Compound, Symmetry, System, Functional, V/N [Å3/atom], experimental value
AgSbS2, "Pnma, No. 62", -, HSE06+D3, 23.3, AgSbS2 (C2/c): volume = 23.17 Å³/atom (diffraction)
RbInI4O12, C2, -0.5% biaxial strain in the (001) plane, PET-OMAD-S (machine-learned potential), 16.8, -
Mg14HfZn, "P-6m2, No. 187", -, DFT (r2SCAN), 21.7, -
KCr2TiO8, C2/m, -, r²SCAN+U, 15.4, -
SeO2, P42/mbc, -, rev-vdW-DF2, 14.7, "volume = 14.75 Å³/atom (286 K, diffraction)"
CaPd4Sb2, "P42/mnm, No. 136", -, DFT (r2SCAN), 19.5, -
cubic CdS, "F-43m, No. 216", uniaxial strain ε = +2% along [001], Stillinger-Weber (force field), 25.1, unstrained CdS (F-43m): volume = 24.81 Å³/atom (diffraction)
Ca4YScTe6, C2/m, -, MACE-MPA-0 (machine-learned potential), 30.5, -
half-Heusler HfPtGe, -, at p = 10 GPa, DFT (LDA), 17.6, -
TaZrC2, "Pmmn, No. 59", -, DFT (r2SCAN), 12.0, -
CsBiCdBr6, "P312, No. 149", -, r²SCAN+rVV10, 40.3, -
InAlP2, P3m1, +3% biaxial strain in the (0001) plane, DFT (PBEsol), 23.8, -